{"formula": "B3SbAs2", "sg": "Imm2", "xc": "GGA-PBEsol", "αV/3 (300 K) [10⁻⁶/K]": 4.186, "macroscopic Grüneisen parameter at 300 K": 0.812, "Cp at 300 K [J/(mol K)]": 106.68, "entropy S at T = 298.15 K [J/(mol K)]": 104.34}
{"formula": "ordered K₀.₂₅Na₀.₇₅MgSb", "sg": "I4mm", "xc": "GGA-PBEsol", "αV/3 (300 K) [10⁻⁶/K]": 23.75, "macroscopic Grüneisen parameter at 300 K": 1.399, "Cp at 300 K [J/(mol K)]": 73.71, "entropy S at T = 298.15 K [J/(mol K)]": 116.28}
{"formula": "ordered Si₀.₈₇₅Ge₀.₁₂₅", "sg": "P4̄3m", "xc": "GGA-PBE", "αV/3 (300 K) [10⁻⁶/K]": 3.462, "macroscopic Grüneisen parameter at 300 K": 0.544, "Cp at 300 K [J/(mol K)]": 20.51, "entropy S at T = 298.15 K [J/(mol K)]": 21.02}
{"formula": "B1 zinc oxide (ZnO)", "case": "at 12 GPa", "xc": "GGA-PBEsol", "αV/3 (300 K) [10⁻⁶/K]": 9.265, "macroscopic Grüneisen parameter at 300 K": 1.782, "Cp at 300 K [J/(mol K)]": 42.34, "entropy S at T = 298.15 K [J/(mol K)]": 43.66, "measured": "ZnO (Fm-3m): linear thermal expansion coefficient 15.9 10⁻⁶/K (nanostructure, 298 K, X-ray powder diffraction); ZnO (wurtzite, P63mc) at ambient pressure: Grüneisen parameter 0.801 (298 K, thermodynamic, from expansion, bulk modulus and heat capacity); ZnO (zincite, P63mc) at ambient pressure: heat capacity 40.25 J/(mol K) (298 K), standard entropy 43.9 J/(mol K) (298 K)"}
{"formula": "ordered Sr₀.₅Ca₀.₅Te", "sg": "P4/mmm", "xc": "GGA-PBEsol", "αV/3 (300 K) [10⁻⁶/K]": 15.87, "macroscopic Grüneisen parameter at 300 K": 1.508, "Cp at 300 K [J/(mol K)]": 49.70, "entropy S at T = 298.15 K [J/(mol K)]": 87.02}
{"formula": "ordered Zr₀.₅Ti₀.₅N", "sg": "P4/mmm", "xc": "GGA-PBEsol", "αV/3 (300 K) [10⁻⁶/K]": 6.843, "macroscopic Grüneisen parameter at 300 K": 1.873, "Cp at 300 K [J/(mol K)]": 39.54, "entropy S at T = 298.15 K [J/(mol K)]": 35.62}
{"formula": "L12 scandium trialuminide (ScAl3)", "xc": "GGA-PBEsol", "αV/3 (300 K) [10⁻⁶/K]": 12.47, "macroscopic Grüneisen parameter at 300 K": 1.563, "Cp at 300 K [J/(mol K)]": 91.16, "entropy S at T = 298.15 K [J/(mol K)]": 93.52, "measured": "linear thermal expansion coefficient 16 10⁻⁶/K (polycrystal, 298 to 1173 K, push-rod dilatometry)"}
{"formula": "NaInS2", "sg": "C2/m", "xc": "GGA-PBEsol", "αV/3 (300 K) [10⁻⁶/K]": 18.32, "macroscopic Grüneisen parameter at 300 K": 1.476, "Cp at 300 K [J/(mol K)]": 95.72, "entropy S at T = 298.15 K [J/(mol K)]": 130.24}
{"formula": "cubic diamond (carbon) (C)", "case": "at 12 GPa", "xc": "GGA-PBE", "αV/3 (300 K) [10⁻⁶/K]": 0.932, "macroscopic Grüneisen parameter at 300 K": 0.732, "Cp at 300 K [J/(mol K)]": 6.086, "entropy S at T = 298.15 K [J/(mol K)]": 2.297, "measured": "C (Fd-3m) at ambient pressure: linear thermal expansion coefficient 1 10⁻⁶/K (293 K, selected literature value); C (diamond, Fd-3m) at ambient pressure: Grüneisen parameter 1.1 (298 K, from expansion), heat capacity 6.03 J/(mol K) (293 K, CVD diamond), standard entropy 2.362 J/(mol K) (298 K)"}
{"formula": "gallium arsenide (GaAs)", "xc": "GGA-PBEsol", "αV/3 (300 K) [10⁻⁶/K]": 6.129, "macroscopic Grüneisen parameter at 300 K": 0.752, "Cp at 300 K [J/(mol K)]": 46.70, "entropy S at T = 298.15 K [J/(mol K)]": 66.02, "measured": "linear thermal expansion coefficient 5.7 10⁻⁶/K (293 to 473 K), Grüneisen parameter 0.72 (298 K), heat capacity 50.6 J/(mol K) (zincblende, 300 K), standard entropy 63 J/(mol K) (zincblende, 298 K)"}
{"formula": "HfZrNi2Sn2", "sg": "P-4m2", "xc": "PET-OMAD-S (machine-learned potential)", "αV/3 (300 K) [10⁻⁶/K]": 8.687, "macroscopic Grüneisen parameter at 300 K": 1.553, "Cp at 300 K [J/(mol K)]": 142.98, "entropy S at T = 298.15 K [J/(mol K)]": 196.44}
{"formula": "Ru₄Al₃Si", "sg": "Im3̄m", "xc": "PET-OMAD-S (machine-learned potential)", "αV/3 (300 K) [10⁻⁶/K]": 8.724, "macroscopic Grüneisen parameter at 300 K": 2.002, "Cp at 300 K [J/(mol K)]": 179.60, "entropy S at T = 298.15 K [J/(mol K)]": 197.84}